Simulation summary

With strained cells' stresses (r2SCAN+rVV10), we obtain for monoclinic AgZnGaTe3 (Cm) a longitudinal elastic modulus (AMSET input) of 76 GPa.

With r²SCAN, we obtain for tetragonal ZrNb2Ga4 (I4/mmm) a PDOS(EF) of zirconium 4d orbitals per eV per atom of Zr of 0.39, a PDOS(EF) of niobium 4d orbitals per eV per atom of Nb of 0.37, a PDOS(EF) of gallium 4s orbitals per eV per atom of Ga of 0.014 and a PDOS(EF) of gallium 4p orbitals per eV per atom of Ga of 0.052.

With r2SCAN+rVV10, we obtain for YAgBi2S5 (Cmc21) a silver 4d occupation number per atom of 9.8, an occupied Ag 4d band center relative to the valence band maximum of -3.54 eV, an yttrium 4d occupation number per atom of 1.8, a bismuth 6s occupation number per atom of 1.9, an occupied Bi 6s band center relative to the valence band maximum of -10.77 eV and a bismuth 6p occupation number per atom of 2.2.

Calculations on mobile electrons in hexagonal BaHfSi3O9 (P-6c2) with r2SCAN + SOC yield a Seebeck coefficient (1e+18 cm⁻³ doping, 300 K) of -441 μV/K, a Seebeck coefficient (1e+19 cm⁻³ doping, 300 K) of -248 μV/K, a Seebeck coefficient (1e+20 cm⁻³ doping, 300 K) of -90 μV/K and a Seebeck coefficient (1e+21 cm⁻³ doping, 300 K) of -68 μV/K.

With r²SCAN, we obtain for trigonal Fe2Co3Ge (P-3m1) ([0001] axis strained uniaxially by -2%) a minimum optical phonon frequency ω_min at the Γ point (imaginary modes negative) of 181.3 cm⁻¹.

Calculations on holes in tetragonal YIr4B4 (P42/n) with HSE06 + SOC yield a Seebeck coefficient (1e+18 cm⁻³ doping, 300 K) of 10 μV/K, a Seebeck coefficient (1e+19 cm⁻³ doping, 300 K) of 10 μV/K, a Seebeck coefficient (1e+20 cm⁻³ doping, 300 K) of 9 μV/K and a Seebeck coefficient (1e+21 cm⁻³ doping, 300 K) of 0 μV/K.

Calculations on Ni9Sn2S2 (I-4m2) with r²SCAN yield a volume-normalised absorption cross-section of a small spherical particle in water over 400–700 nm of 23 μm²/μm³ and a volume-normalised absorption cross-section of a small spherical particle in water over 700–1350 nm of 3.8 μm²/μm³.

With HSE, we obtain for Cd 3d5/2 in monoclinic CdZn2S3 (Cc) a VBM-referenced binding energy (BE) of 401.46 eV.

With r2SCAN+rVV10, we obtain for orthorhombic C12H20Si2 (C2221) a splitting of the top two valence bands of 0.00 eV.

Calculations on rhombohedral Ca4Y3ScSe8 (R-3m) with r²SCAN yield a Re εr at 633 nm wavelength of 0.07 and an imaginary permittivity ε″ at 633 nm of 1.7.

With Boltzmann equation in r2SCAN, with Sn's mass set to 65.4, we obtain for olivine-type Mg2SnS4 (temperature: 300, mass of: Sn, mass: 65.4) a share of κ_lat due to interband phonon tunnelling at 300 K (r2SCAN, Boltzmann equation, mass substitution on one element) of 11.37 %, a 4-phonon to total scattering rate ratio τ_4ph⁻¹/τ_tot⁻¹ for heat-carrying modes with one element's mass rescaled (phonon BTE, r2SCAN, 300 K) of 7.6 %, a κ-weighted median phonon MFP at 300 K with mass substitution on one element (Boltzmann transport, r2SCAN meta-GGA) of 28.9 nm, a r2SCAN phonon thermal conductivity in the a direction at 300 K from Boltzmann transport theory with one element's mass artificially altered of 2.04 W/m-K, a κL along b at 300 K (r2SCAN, phonon BTE, modified mass for one element) of 3.10 W/m-K and a phonon thermal conductivity in the c direction at 300 K from the BTE with r2SCAN force constants and one element assigned a different mass of 3.81 W/m-K.

Calculations on monoclinic CuRuTeO6 (C2/c) with r2SCAN+U yield an avg. spin mag. moment per Cu (own + induced) of 1 μ_B and an avg. spin mag. moment per Ru (own + induced) of 2 μ_B.

With r²SCAN, we obtain for orthorhombic La4AuGeO (Cmcm) an average La Bader charge of 1.39 e, an average Au Bader charge of -2.12 e, an average Ge Bader charge of -2.01 e and an average O Bader charge of -1.45 e.

Calculations on tetragonal BaCo2C2 (I4/mmm) with r²SCAN yield a minimum optical phonon frequency ω_min at the Γ point (imaginary modes negative) of 88.06 cm⁻¹.

With r2SCAN+U, we obtain for double perovskite Mn2CrSbO6 (for T = 300 K) a κL along a of 4.2 W/m-K, a b-axis lattice thermal conductivity of 4.1 W/m-K and a lattice part of the thermal conductivity along c of 4.6 W/m-K.

With PBEsol+U, we obtain for anhydrous copper nitroprusside (FeCuC5N6O) (ε_biax = +2.4% in the (001) plane) a magnetic moment per atom of 0.07 μB/atom.

With r²SCAN, we obtain for tetragonal Sr2Pt3AuAl4 (P-4m2) a Bader volume averaged over Sr sites of 17.9 Å3, a Bader volume averaged over Pt sites of 34.7 Å3, a Bader volume averaged over Au sites of 28.2 Å3 and a Bader volume averaged over Al sites of 8.4 Å3.

Calculations on double perovskite Sr2CaWO6 (P21/c) with r²SCAN yield a cohesion energy of 6.13 eV/atom.

Calculations on Lu2Si2O7 (C2/m) with r²SCAN yield an effective electron mass at 18° to the a direction of 0.47 m_0, an electron effective mass at 18° from the normal to the ab plane of 0.50 m_0 and an electron effective mass along [010] of 0.51 m_0.

With r2SCAN+rVV10, we obtain for monoclinic YCd4O(BO3)3 (Cm) a volume of 11.8 Å³/atom. Experiment gives YCd4O(BO3)3 (Cm) a volume of 11.94 Å³/atom (293 K, diffraction).

Calculations on Hf2Ti4Sn3N3 (C2/c) with r²SCAN yield a density of states at the Fermi level of 0.58 per eV per atom.

Calculations on a dilute substitutional B impurity at the Si site (B_Si) in orthorhombic ordered TiGe0.5Si1.5 (C2221) with r²SCAN yield a ΔH_soln (at solute saturation) of 2.57 eV and a misfit volume ΔV of -5.9 Å³ per solute atom.

With r2SCAN+D3(BJ), we obtain for rhombohedral BaTiF6 (R-3m) ([11-20] axis strained uniaxially by +2.4%) a strain-induced change in total energy of 2.117 meV per atom and a σ_uniaxial (tensile > 0) of 1.931 GPa.

Calculations on trigonal CsNaSeF6 (P312) (ε_biax = -2% in the (0001) plane) with GGA-PBEsol yield a volume of 19.8 Å³/atom.

Calculations on orthorhombic Sc2ZrNi4Ge2Si2 (Immm) with r²SCAN yield a density of states at the Fermi level of 0.65 per eV per atom.

Calculations on amorphous In36Zn35Ge29 oxide with r2SCAN with HSE06's shift (remark: a learned potential made the glass) yield a refractive index (633 nm) of 1.985.

Calculations on tetragonal Ta5Tc3 (P4/mmm) with r²SCAN yield a shortest Ta–Tc bond length of 2.74 Å.

Calculations on Y3Rh2AuZn3 (P-62m) with r²SCAN yield a density of states at the Fermi level of 0.45 per eV per atom.

With HSE, we obtain for orthorhombic Rb2CrBr4Cl2 (Cmme) a theoretical band gap Eg of 0.29 eV.

Calculations on cubic Ca3LaAu4 (Im-3m) with r²SCAN yield a CIELAB lightness of 83, a CIE 1976 a* coordinate of 0.00, a CIELAB b* of 36 and a chroma (C*ab) of 36.

With r²SCAN, we obtain for monoclinic Ag2SnF8 (C2/m) a paramagnetic Curie–Weiss temperature of -7.2 K.

With HSE06 + SOC, we obtain for monoclinic AgGa5Te8 (C2) a carrier concentration n = p in the undoped material at 300 K of 6.7e+13 cm^-3, a carrier concentration n = p in the undoped material at 600 K of 6e+16 cm^-3 and a carrier concentration n = p in the undoped material at 900 K of 9e+17 cm^-3.